With r²SCAN+rVV10, we obtain for BaCuSeTe2Y (Cmcm) a S_vib(50 K) of 40.8 J/(mol K), a S_vib(100 K) of 109.2 J/(mol K), a S_vib(200 K) of 201.0 J/(mol K), a S_vib(298 K) of 258.0 J/(mol K), a S_vib(600 K) of 361.2 J/(mol K) and a S_vib(1000 K) of 437.4 J/(mol K).

Calculations on AuSn4 with 2/4 substitution of Au atoms by Co and 5/16 substitution of Sn atoms by In with r²SCAN (remark: it fails the test of stability) yield a volume change relative to the constituent elements of -2.58 %, an enthalpy of formation of -0.0671 eV/atom and an E(compound) − E(competing phases) of 0.029 eV/atom.

With r²SCAN, we obtain for CaPdPt2 (R-3m) an energy above the convex hull of 5 meV atom⁻¹, an E_coh per atom of 5.17 eV atom⁻¹, a total density of states (TDOS) at EF of 0.59 per eV per atom, a band-structure Sommerfeld coefficient γ_band of 5.60 mJ/(mol K²), a density of 12.17 g/cm3 and an E_form (SOC) of -0.763 eV atom⁻¹.

Calculations on CaCr2O7 (P21) with r²SCAN yield a CV at 50 K of 49 J/(mol K), a CV at 100 K of 92 J/(mol K), a CV at 200 K of 148 J/(mol K), a CV at 298 K of 179 J/(mol K), a CV at 600 K of 222 J/(mol K) and a CV at 1000 K of 238 J/(mol K).

With r²SCAN, we obtain for CaCo9Si4 (I4/mcm) an energy above the convex hull of 10 meV atom⁻¹, an E_coh per atom of 4.84 eV atom⁻¹, a total density of states (TDOS) at EF of 0.37 per eV per atom, a band-structure Sommerfeld coefficient γ_band of 12.3 mJ/(mol K²) and a density of 6.71 g/cm3.

Calculations on MoP (P-6m2) with PBEsol+DMFT yield a Sommerfeld constant of 2.016 mJ/(mol K²). Experimentally, it has a Sommerfeld coefficient of 2.38 mJ/(mol K²) (from the heat capacity, on a single crystal).

Calculations on CoFeMn14 (P4/mmm) with r²SCAN yield an energy above the convex hull of 59 meV atom⁻¹, an E_coh per atom of 3.40 eV atom⁻¹, a total density of states (TDOS) at EF of 0.62 per eV per atom, a band-structure Sommerfeld coefficient γ_band of 23.4 mJ/(mol K²) and a density of 6.67 g/cm3.

Calculations on Ba3O12Ta4 (Im-3m) with r²SCAN yield an energy above the convex hull of 26 meV atom⁻¹, an E_coh per atom of 7.00 eV atom⁻¹, a total density of states (TDOS) at EF of 0.18 per eV per atom, a band-structure Sommerfeld coefficient γ_band of 8.2 mJ/(mol K²), a density of 8.33 g/cm3 and an E_form (SOC) of -3.205 eV atom⁻¹.